In experiments on SrMnSb2 (orthorhombic Pnma), the ordered moment is 4 μB (single crystal, for Mn, 80 K, single-crystal neutron diffraction).
Task: estimate the r2SCAN+rVV10 result for SrMnSb₂ (#129).
Answer: largest atomic moment 4.13 μB, magnetisation 0.00 T, size of the spin polarisation at Fermi level 0.00 % and lead of parallel spins over the best other order -324 meV per magnetic atom